Simulation summary

crystal; method; average volume per atom [A^3/atom]; experiment
andradite (Fe2Ca3Si3O12); HSEsol; 10.7; volume = 10.94 Å³/atom (100 K, diffraction)